Simulation summary

formula & space group & case & theory & result & expt. \\
\hline
Ba4 Cd3 Gd2 S10 & Cmc2$_1$ & - & r2SCAN+rVV10 & rms atomic displacement of barium per Cartesian direction at 0 K 0.040 Å; rms atomic displacement of gadolinium per Cartesian direction at 0 K 0.036 Å; rms atomic displacement of cadmium per Cartesian direction at 0 K 0.046 Å; rms atomic displacement of sulfur per Cartesian direction at 0 K 0.054 Å & - \\
Cu2ZnSiS4 & Pc & +2% uniaxial strain along [100] & r2SCAN meta-GGA & volume per atom 18.1 Å^3/atom & unstrained Cu2ZnSiS4 (Pmn21): volume = 18.26 Å³/atom (296 K, diffraction) \\
Li1 N1 Sr1 & P4$_2$/mmc & - & r2SCAN meta-GGA & K$_0$ 58 GPa & - \\
Pd1 Sc3 & Cmcm & - & r2SCAN meta-GGA & density 4.57 g/cm3; E$_{coh}$ 4.50 eV atom⁻¹; electronic DOS g(E$_F$) 0.849 per eV per atom & - \\
Cr2 P3 Ti1 & Pm & - & r2SCAN meta-GGA & Ti 3d projected DOS at the Fermi level (states/eV per Ti atom) 0.93; Cr 3d projected DOS at the Fermi level (states/eV per Cr atom) 0.68; P 3p projected DOS at the Fermi level (states/eV per P atom) 0.15 & - \\
Ag1 B1 O4 Sn1 & I-4 & - & DSH & calculated energy gap 3.94 eV & - \\
As2 Ge5 Si7 & P3m1 & - & r2SCAN+D4 & calculated energy gap 0.60 eV & - \\
Ge2 Ni3 Ti1 & P6$_3$/mmc & - & r2SCAN meta-GGA & K$_0$ 183 GPa & - \\
holmium tetraboride (HoB$_4$) & P4/mbm & - & r2SCAN meta-GGA & second-order elastic constant C$_{11}$ 472 GPa; second-order elastic constant C$_{12}$ 80.4 GPa; second-order elastic constant C$_{13}$ 31.2 GPa; second-order elastic constant C$_{33}$ 462 GPa; second-order elastic constant C$_{44}$ 109 GPa; second-order elastic constant C$_{66}$ 136 GPa & - \\
langasite-type Ca$_3$Ga$_3$Si$_2$TaO$_{14}$ & - & - & HSE06+BSE & binding energy E$_{bind}$ of the lowest momentum-direct exciton 1.117 eV; energy of the first bright exciton 4.843 eV; refractive index at λ = 589 nm from the Bethe–Salpeter equation 1.895 & - \\
Ba3 F8 Pb1 & I4/mmm & - & r2SCAN meta-GGA & occupation n_2p per F atom 5.8; occupied F 2p band center relative to the valence band maximum -1.91 eV & - \\
Cl6 Rb1 Ta1 & R-3m & - & r2SCAN+rVV10 shifted to the HSE06 gap & RI (long-wavelength limit) 1.91; clamped-ion dielectric permittivity ε(∞) 3.66; n at 589 nm 1.99; long-wavelength refractive-index anisotropy 0.002; birefringence Δn at 589 nm 0.002; reciprocal dispersive power 16 & - \\
Cr2CAs & R-3m & - & r2SCAN meta-GGA & density 6.57 g/cm3; E$_{coh}$ 4.46 eV atom⁻¹; electronic DOS g(E$_F$) 0.293 per eV per atom & - \\
Cr1 P1 S1 & P2$_1$3 & - & r2SCAN meta-GGA & electron density-of-states effective mass 4.0 m0; 300 K effective density of conduction-band states N$_C$ 2e+20 cm⁻³; spacing of the two lowest conduction bands in the spin channel of the CBM 0.00 eV; energy distance to the bottom of the conduction band of opposite spin 0.07 eV; m$_h$ 0.53 m0; hole DOS effective mass 1.9 m0 & - \\
Sc3InS6 & R3 & - & r2SCAN + spin-orbit coupling & intrinsic Seebeck coefficient at 900 K with DOS scattering 117 uV/K & - \\
Al4 Cd1 P4 Se1 & R3m & - & r2SCAN meta-GGA & distance to the convex hull 32 meV per atom; E$_{coh}$ 3.87 eV atom⁻¹; density 3.22 g/cm3 & - \\